Computed values

Ga<sub>2</sub>V<sub>2</sub>Nb (#127), Fe-on-vanadium substitution, 1 in 12
functional: PBEsol
a-axis lattice constant: 6.793 Å
lattice parameter c: 3.150 Å
average of the 6 shortest interatomic distances from the doping site: 2.485 Å
relative change in volume per atom: -0.554 %

Al<sub>3</sub>RuHf (#221)
functional: r2SCAN
remark: metallic, and in good metals electrons carry most of the heat
Pugh's ductility index (B/G): 2.05
v<sub>l</sub>: 5.79 km s⁻¹
transverse elastic wave velocity v<sub>t</sub>: 3.15 km s⁻¹
average acoustic velocity: 3.51 km s⁻¹
T<sub>Debye</sub>: 414 K
amorphous limit of the lattice thermal conductivity: 1.1 W/m-K

Au<sub>2</sub>La<sub>6</sub>C (#14)
functional: HSE06
theoretical energy gap: 0.00 eV

Zn<sub>8</sub>Pd<sub>3</sub>Ba<sub>3</sub> (#71)
functional: r2SCAN
resistivity–mean free path product along the worst axis: 26.4 ×10⁻¹⁶ Ω m²

GaCu<sub>2</sub>Pd<sub>4</sub>Sr (#166)
functional: r2SCAN
interband ε<sub>2</sub> averaged over 800–2500 nm: 40

Ir<sub>3</sub>Rh (#69)
functional: PBEsol
N(E) within ~0.4 eV of E<sub>F</sub>: 1.015 states/eV per atom
G<sub>VRH</sub>: 231.4 GPa
aggregate Young's modulus Y (VRH): 573.8 GPa
Poisson's ratio (Hill): 0.239
polycrystalline longitudinal sound velocity: 5.769 km s⁻¹
transverse sound velocity v<sub>t</sub> of the polycrystalline aggregate: 3.376 km s⁻¹

FeLaMg (#12), at 2 GPa
functional: r2SCAN
a-axis lattice constant: 13.32 Å
b-axis lattice constant: 3.899 Å
lattice parameter c: 5.403 Å
calculated density: 5.287 g cm⁻³
⟨d<sub>NN</sub>⟩: 2.477 Å
Fe-site bond length averaged over the 9 nearest neighbours: 2.732 Å

VInF<sub>4</sub> (#15)
functional: r2SCAN+U
average In vibrational frequency ω<sub>av</sub>: 64 cm^-1
average V vibrational frequency ω<sub>av</sub>: 317 cm^-1
average F vibrational frequency ω<sub>av</sub>: 274 cm^-1

PdNi<sub>2</sub>Ti (#123)
functional: r2SCAN
spectral width of the hyperbolic regime: 0.00 eV
interband ε<sub>2</sub> averaged over 800–2500 nm: 28

K<sub>2</sub>B<sub>2</sub>S<sub>5</sub> (#41)
functional: HSE06
mean atomic volume: 33.6 A^3/atom

Al<sub>4</sub>RhIr (#12), (010) face, 7.1 Å film
functional: PBEsol
surface energy γ: 2.29 J/m²

Nb<sub>6</sub>Ta (#139)
functional: r2SCAN
remark: metallic, and in good metals electrons carry most of the heat
Pugh's ductility index (B/G): 6.49
v<sub>l</sub>: 4.72 km s⁻¹
transverse elastic wave velocity v<sub>t</sub>: 1.69 km s⁻¹
average acoustic velocity: 1.92 km s⁻¹
T<sub>Debye</sub>: 218 K
amorphous limit of the lattice thermal conductivity: 0.65 W/m-K

AlAsSiS (P3m1)
functional: rev-vdW-DF2
theoretical energy gap: 1.00 eV

PtPd<sub>5</sub>Ni<sub>6</sub> (#71)
functional: HSE06
theoretical energy gap: 0.00 eV

alpha-quartz SiO2 (P3221)
functional: HSE06+BSE
exciton binding energy (lowest direct state): 1.289 eV
refractive index at 589 nm including excitonic effects: 1.577
expt.: exciton binding energy 0.6 eV (α-quartz, single crystal, approximate, absorption edge minus first exciton peak), refractive index 1.544 (quartz, at 589 nm, birefringent)

Tl2H2Te (R-3m)
functional: r2SCAN+rVV10
mean atomic volume: 24.1 A^3/atom

InSbSSe<sub>2</sub>, neutral Se monovacancy (next to 3 Sb) in a sheet, 35-atom cell
functional: r2SCAN+D3(BJ)
remark: doubtful
CBM depth below vacuum: 4.40 eV

CdZnTe2 (P-4m2), at 300 K
functional: r2SCAN+rVV10
cubic-to-harmonic force ratio in percent at classical thermal displacements: 22
percent 4-phonon contribution to τ⁻¹ of heat-carrying phonons: 24
percentage of lattice thermal conductivity from wave-like tunnelling: 1

haradaite (VSrSi<sub>2</sub>O<sub>7</sub>)
functional: HSE06
theoretical energy gap: 4.50 eV

SrZn3Al (I4mm)
functional: r2SCAN
elastic tensor component C<sub>11</sub>: 105 GPa
elastic tensor component C<sub>12</sub>: 15.4 GPa
elastic tensor component C<sub>13</sub>: 44.9 GPa
elastic tensor component C<sub>33</sub>: 81.3 GPa
elastic tensor component C<sub>44</sub>: 29.1 GPa
elastic tensor component C<sub>66</sub>: 23.7 GPa

MoCoAs<sub>2</sub> (#194), (10-10) face, 14.8 Å film
functional: HSE06
remark: doubtful: it includes the strain energy of another functional's geometry
surface energy γ: 1.82 J/m²

Cu2SiS3 (Imm2)
functional: HSE12s
theoretical minimum direct band gap: 1.267 eV
expt.: Cu2SiS3 (Cc): band gap 2.56 eV (powder)

InAuPr (#189), (0001) face, terminated by Au<sub>2</sub>In<sub>3</sub> over Pr<sub>3</sub>Au
functional: r2SCAN
workfunction: 4.29 eV

Pd2Ag5Au2 (P-1)
functional: r2SCAN
magnetization M: 0.00 μB per atom

ZnRu<sub>3</sub>Mn<sub>3</sub>P<sub>4</sub> (#187)
functional: r2SCAN with spin–orbit coupling
magnetocrystalline anisotropy K: -1.00 MJ/m³
magnetocrystalline anisotropy (MCA): -0.31 meV per magnetic atom

NbMgB<sub>4</sub> (#191), (0001) face
functional: PBEsol
surface energy γ: 1.73 J/m²

Sn<sub>4</sub>InCo (#123)
functional: LDA
formation energy: 0.00 eV atom⁻¹

Ga<sub>4</sub>V<sub>2</sub>Sc (#139)
functional: HSE06
N(E) within ~0.2 eV of E<sub>F</sub>: 0.321 states/eV per atom

Al10Ge2O19 (Cmc21), (110) surface, ending in AlO2 over AlO, AlO2 and AlO2, from the bulk band edges
functional: r2SCAN
surface ionization potential (IP): 6.96 eV

NiCo<sub>7</sub>Ir<sub>2</sub> (#156), at 10 GPa
functional: PBEsol
dilatation ΔV/V: -3.660 %

Ca<sub>2</sub>O<sub>2</sub>Br<sub>3</sub> (#12)
functional: r2SCAN+rVV10
separation of the two highest valence bands in the VBM spin channel: 0.09 eV

Ca<sub>3</sub>SnO(110)/Si<sub>2</sub>N<sub>2</sub>O(110)
functional: r2SCAN+rVV10 with HSE06 band edges
barrier height for holes going from Ca<sub>3</sub>SnO to Si<sub>2</sub>N<sub>2</sub>O: 3.43 eV
barrier height for electrons going from Si<sub>2</sub>N<sub>2</sub>O to Ca<sub>3</sub>SnO: -2.98 eV